First-principles data

- CaTeO3 (calcium tellurite) (P21): r²SCAN + spin-orbit coupling r2SCAN gap with the coupling 3.58 eV
- Sr5Bi3N (I4/mcm): r²SCAN+rVV10 density 5.95 g/cm³, energy above competing phases 42 meV/atom, cohesive energy 3.50 eV/atom
- Pd2BiSb (P-6m2): DFT (r2SCAN) electrons per atom (filled shells, Sb 5s) 1.7, band centre from the Fermi level (filled shells, Sb 5s) -9.50 eV, electrons per atom (filled shells, Sb 5p) 3.2, band centre from the Fermi level (filled shells, Sb 5p) -3.48 eV
- hcp iron: HISS volume 9.4 Å³ per atom [expt.: Fe (Im-3m): volume = 11.84 Å³/atom (diffraction)]